{"compound": "lucabindiite (KAs4O6Cl)", "method": "r2SCAN + spin-orbit coupling", "r²SCAN bandgap including SOC [eV]": 3.96}
{"compound": "orthorhombic Rb2SnO2", "space_group": "P212121", "method": "r2SCAN + spin-orbit coupling", "r²SCAN bandgap including SOC [eV]": 2.54}
{"compound": "rhombohedral K2LiAlF6", "space_group": "R-3m", "method": "r2SCAN + spin-orbit coupling", "r²SCAN bandgap including SOC [eV]": 8.60}
{"compound": "Pb2(IO3)(PO4)", "space_group": "P21/c", "method": "r2SCAN + spin-orbit coupling", "r²SCAN bandgap including SOC [eV]": 3.52}
{"compound": "monoclinic InICl2", "space_group": "C2/m", "method": "r2SCAN + spin-orbit coupling", "r²SCAN bandgap including SOC [eV]": 2.61}
{"compound": "tetragonal Ca2YbSbBr3", "space_group": "P4/mmm", "method": "r2SCAN + spin-orbit coupling", "r²SCAN bandgap including SOC [eV]": 0.00}
{"compound": "tetragonal K2Ca2SbP", "space_group": "P4mm", "method": "r2SCAN + spin-orbit coupling", "r²SCAN bandgap including SOC [eV]": 1.86}
{"compound": "monoclinic Na2ZnB2O5", "space_group": "C2/c", "method": "r2SCAN + spin-orbit coupling", "r²SCAN bandgap including SOC [eV]": 4.04}
{"compound": "orthorhombic BaSrOTe", "space_group": "Cmcm", "method": "r2SCAN + spin-orbit coupling", "r²SCAN bandgap including SOC [eV]": 2.51}
{"compound": "monoclinic sodium heptafluoroniobate", "space_group": "C2/c", "method": "r2SCAN + spin-orbit coupling", "r²SCAN bandgap including SOC [eV]": 5.45}
{"compound": "monoclinic Sr2Pb(OH)8", "space_group": "P21/c", "method": "r2SCAN + spin-orbit coupling", "r²SCAN bandgap including SOC [eV]": 3.13}
{"compound": "monoclinic Na2Sn3Br8", "space_group": "C2/m", "method": "r2SCAN + spin-orbit coupling", "r²SCAN bandgap including SOC [eV]": 2.64}
{"compound": "monoclinic C6H7ClN2O3", "space_group": "P21/c", "method": "r2SCAN + spin-orbit coupling", "r²SCAN bandgap including SOC [eV]": 2.14}
{"compound": "triclinic C12H15F3N4O2Sn", "space_group": "P-1", "method": "r2SCAN + spin-orbit coupling", "r²SCAN bandgap including SOC [eV]": 4.33}
{"compound": "triclinic C10H10OS", "space_group": "P-1", "method": "r2SCAN + spin-orbit coupling", "r²SCAN bandgap including SOC [eV]": 3.90}
{"compound": "Li3Mg5GeBi3", "space_group": "R3m", "method": "r2SCAN + spin-orbit coupling", "r²SCAN bandgap including SOC [eV]": 0.40}
{"compound": "triclinic C12H14O5S", "space_group": "P-1", "method": "r2SCAN + spin-orbit coupling", "r²SCAN bandgap including SOC [eV]": 4.84}
{"compound": "triclinic KVH2Cl8", "space_group": "P-1", "method": "r2SCAN + spin-orbit coupling", "r²SCAN bandgap including SOC [eV]": 1.08}
{"compound": "NaLiB2N2H10", "space_group": "P-1", "method": "r2SCAN + spin-orbit coupling", "r²SCAN bandgap including SOC [eV]": 4.60}
{"compound": "trigonal palladium thiophosphate", "space_group": "P-3m1", "method": "r2SCAN + spin-orbit coupling", "r²SCAN bandgap including SOC [eV]": 1.62, "expt.": "band gap = 2.0 eV (trigonal layered kagome, single crystal, optical transmittance)"}
{"compound": "monoclinic CsRhMo2O8", "space_group": "C2/m", "method": "r2SCAN + spin-orbit coupling", "r²SCAN bandgap including SOC [eV]": 1.66}
{"compound": "hexagonal potassium ditelluride", "space_group": "P-62m", "method": "r2SCAN + spin-orbit coupling", "r²SCAN bandgap including SOC [eV]": 0.28}
{"compound": "Sr3GeO5", "space_group": "P4/ncc", "method": "r2SCAN + spin-orbit coupling", "r²SCAN bandgap including SOC [eV]": 3.67}
{"compound": "orthorhombic PZO", "method": "r2SCAN + spin-orbit coupling", "r²SCAN bandgap including SOC [eV]": 2.96}